hexagonal Hf₃S (P6₃22) by DFT (PBEsol) → near-Fermi-level density of states (DOS, window half-width ≈ 0.2 eV) 0.535 states/eV per atom, Hill shear modulus 45.93 GPa, Young's modulus E in the Hill approximation 123.7 GPa, single-crystal elastic constant C11 193.9 GPa, single-crystal elastic constant C12 97.65 GPa, single-crystal elastic constant C13 112.2 GPa
tetragonal CoPd₃ (P4/mmm), (001) in-plane biaxial strain of +1% by PBEsol+SOC → near-Fermi-level density of states (DOS, window half-width ≈ 0.2 eV) 1.098 states/eV per atom, max. atomic spin moment m_s 2.028 μB, largest magnitude of the atomic orbital moment μ_L 0.102 μB; vs experiment: unstrained CoPd3 (phase not stated): ordered moment = 1.92 μB (for Co, neutron diffraction)
tetragonal MnRh₅Ag₂ (I4/mmm), at the lattice parameters of MnRh₅Cu₂ by DFT (PBEsol) → near-Fermi-level density of states (DOS, window half-width ≈ 0.2 eV) 0.853 states/eV per atom, spin polarization P close to the Fermi level 18.75 %, max. atomic spin moment m_s 1.995 μB
tetragonal Ti₂AlSb₃ (P4̄m2) by LDA (VWN) → near-Fermi-level density of states (DOS, window half-width ≈ 0.2 eV) 0.499 states/eV per atom
Y3Cu4Si2 (C2/m) by DFT (LDA) → near-Fermi-level density of states (DOS, window half-width ≈ 0.2 eV) 0.420 states/eV per atom
Ca3Ga2Ge2 (Immm), (010) surface, 4.4 Å film by DFT (PBEsol) → near-Fermi-level density of states (DOS, window half-width ≈ 0.2 eV) 0.896 states/eV per atom
trigonal Ta₄V₂C₃ (P3m1) by DFT (r2SCAN) → near-Fermi-level density of states (DOS, window half-width ≈ 0.2 eV) 0.331 states/eV per atom
tetragonal LiZn₂GaPb (I4̄m2) by DFT (r2SCAN) → near-Fermi-level density of states (DOS, window half-width ≈ 0.2 eV) 0.310 states/eV per atom
tetragonal Au (gold) (I4/mmm) by optB88-vdW → near-Fermi-level density of states (DOS, window half-width ≈ 0.2 eV) 0.287 states/eV per atom, average band velocity magnitude at E_F 13.71 10⁵ m/s
Ni4BP (P4/mmm) by hybrid DFT (HSE06) → near-Fermi-level density of states (DOS, window half-width ≈ 0.2 eV) 0.314 states/eV per atom
YC2 (C2/m) by N12 → near-Fermi-level density of states (DOS, window half-width ≈ 0.2 eV) 0.115 states/eV per atom
tetragonal FeCd₂Ag (P4/mmm), biaxially strained by +3% in the (001) plane, cell otherwise fixed by HSE12s → near-Fermi-level density of states (DOS, window half-width ≈ 0.2 eV) 0.302 states/eV per atom, spin polarization P close to the Fermi level -26.41 %, max. atomic spin moment m_s 3.679 μB
hcp Ru (P63/mmc) by DFT (r2SCAN) → near-Fermi-level density of states (DOS, window half-width ≈ 0.2 eV) 0.757 states/eV per atom, average band velocity magnitude at E_F 7.124 10⁵ m/s, Hill shear modulus 206.1 GPa, Young's modulus E in the Hill approximation 514.6 GPa, single-crystal elastic constant C11 607.6 GPa, single-crystal elastic constant C12 204.1 GPa; vs experiment: shear modulus = 172.7 GPa, Young's modulus = 417 GPa (cph), C11 = 576.3 GPa, C12 = 187.8 GPa (hcp, single crystal, 298 K, adiabatic)
monoclinic Mg₈Pt₂Ni (110) (C2/m), 8.5 Å thin film by SOGGA → near-Fermi-level density of states (DOS, window half-width ≈ 0.2 eV) 0.428 states/eV per atom
rhombohedral SrNiCu₂ (R3m) by AM05 → near-Fermi-level density of states (DOS, window half-width ≈ 0.2 eV) 0.465 states/eV per atom, average band velocity magnitude at E_F 5.282 10⁵ m/s
hexagonal NbPdGe (P6̄m2), at the lattice parameters of HfPdGe by DFT (LDA) → near-Fermi-level density of states (DOS, window half-width ≈ 0.2 eV) 0.770 states/eV per atom, average band velocity magnitude at E_F 2.757 10⁵ m/s
orthorhombic Lu₃Bi₃Al₂N (Fmm2), at the lattice parameters of Lu₃Sc₃Al₂N by DFT (r2SCAN) → near-Fermi-level density of states (DOS, window half-width ≈ 0.2 eV) 0.407 states/eV per atom
FrNiH (Cmcm), on the lattice of FrPdH by BEEF-vdW → near-Fermi-level density of states (DOS, window half-width ≈ 0.2 eV) 0.877 states/eV per atom
rhombohedral Sr₂PtZn (R3m) by DFT (r2SCAN) → near-Fermi-level density of states (DOS, window half-width ≈ 0.2 eV) 0.529 states/eV per atom
cubic SrAg₅ (F4̄3m) by HISS → near-Fermi-level density of states (DOS, window half-width ≈ 0.2 eV) 0.388 states/eV per atom
monoclinic Zr₄AsSe₅ (C2/m), (001) in-plane biaxial strain of -1.2% by hybrid DFT (HSE06) → near-Fermi-level density of states (DOS, window half-width ≈ 0.2 eV) 0.314 states/eV per atom, strain energy 3.400 meV/atom, average in-plane stress (σ_xx + σ_yy)/2 (tensile > 0) -1.954 GPa
trigonal B₄P₂NSb (P3m1) by DFT (PBEsol) → near-Fermi-level density of states (DOS, window half-width ≈ 0.2 eV) 0.167 states/eV per atom
cubic TiNiCoAl (F4̄3m), external pressure of 8 GPa by LDA (VWN) → near-Fermi-level density of states (DOS, window half-width ≈ 0.2 eV) 0.885 states/eV per atom, average band velocity magnitude at E_F 2.708 10⁵ m/s
PdCu4 (I4/m), +2.25% uniaxial strain along [001], other dimensions held by HSE12s → near-Fermi-level density of states (DOS, window half-width ≈ 0.2 eV) 0.236 states/eV per atom, strain energy 2.903 meV/atom, uniaxial normal stress (compression negative) 3.230 GPa
orthorhombic La₂ZrTaGe₂ (Immm) by hybrid DFT (HSE06) → near-Fermi-level density of states (DOS, window half-width ≈ 0.2 eV) 0.741 states/eV per atom, Hill shear modulus 33.44 GPa, Young's modulus E in the Hill approximation 84.26 GPa, ν (Hill average) 0.260, longitudinal acoustic velocity (polycrystalline average) 3.629 km s⁻¹, polycrystalline transverse sound velocity 2.067 km s⁻¹
Mg3ZnCd (Imm2) by HSEsol → near-Fermi-level density of states (DOS, window half-width ≈ 0.2 eV) 0.261 states/eV per atom
hexagonal ZrO (P-62m) by BLYP → near-Fermi-level density of states (DOS, window half-width ≈ 0.2 eV) 0.043 states/eV per atom
tetragonal La₂Sc₂Sn₂N (I4/mmm), at the lattice parameters of La₂Sc₂Ge₂N by DFT (r2SCAN) → near-Fermi-level density of states (DOS, window half-width ≈ 0.2 eV) 0.757 states/eV per atom
orthorhombic Mo₂RuNi (Cmmm) by DFT (PBEsol) → near-Fermi-level density of states (DOS, window half-width ≈ 0.2 eV) 0.778 states/eV per atom, average band velocity magnitude at E_F 4.270 10⁵ m/s, Hill shear modulus 118.9 GPa, Young's modulus E in the Hill approximation 312.9 GPa, unscreened plasma energy averaged over polarisation directions 6.357 eV, orientation-averaged ρλ product 7.256 10⁻¹⁶ Ω m²
trigonal Pt₃Pd₂Cu (101̄0) (P3̄m1), 7.1 Å thin film by DFT (r2SCAN) → near-Fermi-level density of states (DOS, window half-width ≈ 0.2 eV) 1.436 states/eV per atom
hexagonal V₂AlN (P6₃/mmc) by DFT (r2SCAN) → near-Fermi-level density of states (DOS, window half-width ≈ 0.2 eV) 0.633 states/eV per atom
tetragonal FePt₄ (100) (I4/m), 12.2 Å thin film by DFT (LDA) → near-Fermi-level density of states (DOS, window half-width ≈ 0.2 eV) 1.327 states/eV per atom, spin polarization P close to the Fermi level -4.09 %, max. atomic spin moment m_s 3.138 μB